DFT results

Formula & Symmetry & expt. & Theory & Result \\
\hline
Pd$_3$Se & Cmcm & - & r2SCAN+SOC & volume 16.7 A^3/atom \\
Yb(SeO3)Cl & Pnma & - & DFT (r2SCAN) & volume 17.9 A^3/atom \\
Si(110)/Rb$_2$PtC$_2$(10$\bar{1}$0) junction & - & - & r2SCAN+rVV10 & ideal work of separation (W$_{sep}$) 0.46 J/m2; smallest cross-interface atomic separation 3.53 Å; interface dipole (ID) 3.04 eV \\
Sr$_2$SnO$_4$ & Cmce & optical gap 4.6 eV (roughly, at an unstated temperature, by optical absorption) & hybrid DFT (HSE06) & calculated E$_g$ (direct) 4.72 eV; calculated E$_g$ (with SOC) 4.61 eV; calculated min. direct gap (incl. SOC) 4.72 eV \\
Sr$_2$Rh$_4$GaSn$_3$ & P$\bar{4}$m2 & - & DFT (r2SCAN) & average Bader volume of Sr 18.6 Å3; average Bader volume of Rh 23.5 Å3; average Bader volume of Ga 17.3 Å3; average Bader volume of Sn 22.0 Å3 \\
Sc2CoZn & P4/mmm & - & DFT (r2SCAN) & interband imaginary permittivity ε″ at 3 eV 12; interband imaginary permittivity ε″ at 5 eV 8.5 \\
YTiNbMo2O12 & Cm & - & r2SCAN+rVV10 & bulk modulus B 63 GPa \\
Pd$_2$Au$_8$Sn & C2/m & - & DFT (r2SCAN) & per-atom electron population of the occupied Sn(5p) states 2.8; occupied Sn 5p band center relative to the Fermi level -4.55 eV \\